r2SCAN meta-GGA gives Cu2InGa4 [C2/m] (+3% biaxial strain in the (100) plane) a first-shell Ga bond distance (max.) of 3.201 Å and a lattice strain Δd/d0 of the (100) planes of -2.627 %.
r2SCAN+SOC predicts that Ga₂Na₂SiS₆ [Fdd2] has a VB spin splitting of 0.00 meV and a spin splitting of the conduction band of 0.00 meV.
r2SCAN meta-GGA gives NbO-type WN an absorption cross section per unit volume of a small sphere in water from 400 to 700 nm of 8.3 μm²/μm³ and an absorption cross section per unit volume of a small sphere in water from 700 to 1350 nm of 7.2 μm²/μm³.
BLYP predicts that orthorhombic perovskite AlScO₃ has a lattice parameter a of 5.283 Å, a b of 7.381 Å and a c of 5.003 Å. When AlScO3 (Pnma) is measured, a = 5.232, b = 7.204, c = 4.937 Å (diffraction, on the paper's own axes).
r2SCAN+rVV10 predicts that Fm-3m Ni(100) on Fm-3m NaCl(100) has a minimum atom–atom distance between film and substrate of 2.77 Å and an interface dipole potential step ΔV of 2.12 eV.
r2SCAN meta-GGA predicts that the Ga₂CoHf₆(0001) surface [P6̄2m] (Hf₃Co-terminated, with Hf₃Ga₂ beneath) has an E_vac − EF of 3.47 eV.
HSE06 hybrid DFT gives Cr on Ga's site in BiGaTeO6 [P312] a (0/1+) charge transition level above the VBM of 0.58 eV, a (0/1+) charge transition level below the CBM of 3.01 eV, a (2-/0) charge transition level above the VBM of 3.01 eV and a (2-/0) charge transition level below the CBM of 0.58 eV.
r2SCAN meta-GGA gives melt-quenched amorphous cobalt-iron-scandium-boron (45 at.% Co, 18 at.% Fe, 15 at.% Sc and 22 at.% B) (remark: a learned potential made the glass) a dens. of 6.67 g/cm³.
r2SCAN meta-GGA predicts that NbNi4Ge2 [P42/mnm] has a mean atomic volume of 12.7 Å3/atom.
WC predicts that the Co₂BaN₂(101) surface [I4/mcm] (slab thickness = 10.0 Å) (remark: doubtful: it includes the strain energy of another functional's geometry) has a γ_surf of 1.32 J/m².
r2SCAN meta-GGA predicts that AgIn [C2/m] has an ε″ (interband, 0.5 eV) of 41, an ε″ (interband, 0.75 eV) of 41, an ε″ (interband, 1 eV) of 40, an ε″ (interband, 1.25 eV) of 36, an ε″ (interband, 1.5 eV) of 35 and an ε″ (interband, 2 eV) of 19.
r2SCAN meta-GGA gives Cd₂Li₂Na₂Se₃S [C2] a me* of 0.19 m₀.
HSE06 hybrid DFT predicts that NaBiCu2F8 [I422] has a calculated bandgap of 4.86 eV.
PET-OMAD-S (machine-learned potential) gives NiAs-type NbS a mean atomic volume of 15.1 Å3/atom. In experiments on NbS (P63/mmc), the volume is 15.42 Å³/atom (diffraction).
r2SCAN meta-GGA gives Y₅Ge₃O [P6₃/mcm] a (ρλ)_max (worst transport axis) of 57.8 ×10⁻¹⁶ Ω m².
r2SCAN shifted to the HSE06 gap gives KBa3TaO6 [R-3c] an ordinary refractive index at 589 nm of 1.98 and a RI at 589 nm (along c) of 1.96.